First-principles data

double perovskite InAgCs2Br6 was studied in HSE06, where its calculated direct gap Eg,dir equals 1.362 eV. When it is measured, the optical gap is 2.36 eV (powder, diffuse reflectance).
Ga2AlP3 (space group I-4m2) (on the lattice of In2AlP3) was studied in PBE+D3(BJ), where its calculated direct gap Eg,dir equals 0.950 eV.
Within PBE0, ordered Sc0.5Al0.5N (space group P4/mmm) is found to have a calculated direct gap Eg,dir of 2.484 eV.
AlBNP (space group P3m1) (-0.5% uniaxial strain parallel to [1-100]) was studied in HSE06, where its calculated direct gap Eg,dir equals 2.193 eV.